DFT results

r²SCAN+SOC run on kesterite copper zinc tin sulfide, +1% uniaxial strain along [001] finished: calculated band-gap energy = 0.5 eV
N12 run on Al₄N₂PSb in Cm finished: calculated band-gap energy = 0.0 eV
r²SCAN+D3(BJ)-ATM run on MgVO₃ in R3̄, spins ferromagnetic finished: calculated band-gap energy = 0.3 eV
r²SCAN run on Ca₂PdNiZn in Imm2, +1.5% biaxial strain in the (001) plane finished: calculated band-gap energy = 0.0 eV
HSE06 run on RbNaPuCl₆ in P3̄1c finished: calculated band-gap energy = 3.0 eV
GW (G₀W₀@HSE06) run on titanium(III) fluoride in Cmmm finished: calculated band-gap energy = 5.3 eV
r²SCAN run on ZrMoFe₄ in F4̄3m finished: calculated band-gap energy = 0.0 eV
r²SCAN run on NaYZn₂F₈ in I422 finished: calculated band-gap energy = 5.4 eV
evGW0 run on YTa7O19 in P-6c2 finished: calculated band-gap energy = 5.3 eV
HSE06 run on AuAg₂Sn₃ in P6₃/mmc, on the lattice of AuCu2Sn3 finished: calculated band-gap energy = 0.0 eV
GW (G₀W₀@r²SCAN) run on AlWO4 in P-1 finished: calculated band-gap energy = 2.1 eV
LDA run on trimanganese carbide in Pnma finished: calculated band-gap energy = 0.0 eV
r²SCAN run on Sc₃Se in Cmcm finished: calculated band-gap energy = 0.0 eV
HSE06 run on Ba₂CaBiO₆ in R3̄ finished: calculated band-gap energy = 0.0 eV
r²SCAN+SOC run on Sc₂Ti₂BiSb in I4mm finished: calculated band-gap energy = 0.0 eV
HSEsol run on Ag₂ZnO₂ in I4/mmm finished: calculated band-gap energy = 2.0 eV
PBEsol run on Nb₄O₅ in P4₂/nmc, -2.4% biaxial strain in the (110) plane, other dimensions held finished: calculated band-gap energy = 0.0 eV
evGW0@r²SCAN run on strontium monotelluride in P6₃/mmc, -1.2% uniaxial strain along [11-20] finished: calculated band-gap energy = 3.2 eV; vs experiment: unstrained SrTe (Fm-3m): smallest direct gap 3.6 eV (optical spectroscopy)
HSE06 run on SrCa₃N₂I₂ in P3m1 finished: calculated band-gap energy = 3.2 eV
r²SCAN run on RbKRe₂O₈ in C2/m finished: calculated band-gap energy = 4.8 eV
HSE06 run on RbSrCl3 in Pm-3m finished: calculated band-gap energy = 6.0 eV
r²SCAN+rVV10 run on C₅H₁₁N₃S in P2₁/c finished: calculated band-gap energy = 3.1 eV
HSE06 run on SnCdS2 in Pm, on the lattice of SnGeS2 finished: calculated band-gap energy = 1.1 eV
r²SCAN run on VCo₉Al₂ in P4/mmm finished: calculated band-gap energy = 0.0 eV
HISS run on strontium gallate in Fd3̄m, on the lattice of SrSc2O4 finished: calculated band-gap energy = 3.9 eV; vs experiment: unstrained SrGa2O4 (phase not stated): optical gap 4.7 eV (optical absorption)
HSE06 run on Rb₂MoBr₅Cl in Fmm2 finished: calculated band-gap energy = 1.3 eV
r²SCAN+D3(BJ) run on C4H15B11Br6Sn in P-1 finished: calculated band-gap energy = 4.1 eV
HSE06+D3(BJ) run on TaTi₂S₂Se₄ in Cm, -1% biaxial strain in the (001) plane finished: calculated band-gap energy = 0.0 eV
HSE06 run on TlBa₄Bi₃O₁₂ in C2/m finished: calculated band-gap energy = 0.0 eV
r²SCAN+rVV10 run on Cs₁₂NbIn₆As₉ in P1̄ finished: calculated band-gap energy = 1.1 eV
PBEsol run on NbRh2 in Cmmm finished: calculated band-gap energy = 0.0 eV
HSE06 run on Lu3ScB8 in P6/mmm, -1% biaxial strain in the (11-20) plane finished: calculated band-gap energy = 0.0 eV